Calculated properties

Compound; Space group; System; Method; Average volume per atom [Å^3/atom]; measured
B2 LaMg; -; -; DFT-PBEsol; 30; volume 31.17 Å³/atom (diffraction)
Na2Pb6Te7; Fm-3m; -; r2SCAN+rVV10; 35; -
Ni2O6Te; P312; -; DFT-PBE; 10; -
CoO2Rb; Pna21; -; r2SCAN+U; 16; -
InS3Zr2; P-3m1; at a pressure of 0.5 GPa; MACE-MPA-0 (machine-learned potential); 21; -
FeSi-type AlPt; -; at a pressure of 5 GPa; DFT (LDA); 14; -
W9Ir9B2; Imm2; -; DFT-PBE; 14; -
ordered AlP0.75As0.25; P-4m2; -; DFT-PBEsol; 21; -
Rb2KFeF6; Fm-3m; -; DFT-PBE; 18; volume 17.44 Å³/atom (293 K, diffraction)
wurtzite ZnS; P63mc; -; DFT-PBE; 20; volume 19.81 Å³/atom (diffraction)
LuO8P2Sc; I-4m2; -; DFT-PBEsol; 11; -
In4PbSrTe2; Cmcm; -; r2SCAN+rVV10; 31; -
H-phase CSTi2; -; ε_biax = -1% in the (0001) plane; PW91; 12; unstrained CSTi2 (P63/mmc): volume 12.49 Å³/atom (diffraction)
BHfSiZr; P4/mmm; -; MACE-MPA-0 (machine-learned potential); 17; -
AgGaTeSe; Cc; -; r2SCAN+rVV10; 27; -
Fe3MoO8Zn2; R-3m; -; r2SCAN+U; 11; -
As10Bi3Ni11; R-3m; -; DFT-r2SCAN; 16; -
B1 LaSb; -; ε_biax = -3% in the (001) plane; DFT-PBEsol; 32; unstrained LaSb (Fm-3m): volume 34.35 Å³/atom (diffraction)
Br6Ca2Th; P21/m; -; r2SCAN+rVV10; 32; -
Br2Ca3Cu2O4; I4/mmm; -; optB86b-vdW; 16; -
rutile SnO2; P42/mnm; +0.5% uniaxial strain along [001]; rigid-ion Morse (force field); 12; unstrained SnO2 (P42/mnm): volume 11.92 Å³/atom (diffraction)
MnS3Tl4; P-3m1; -; DFT-r2SCAN; 28; -
SnPbSe2; P4/mmm; -; DFT-PBE; 29; -
AgF2O2Tl; P-1; -; DFT-r2SCAN; 14; -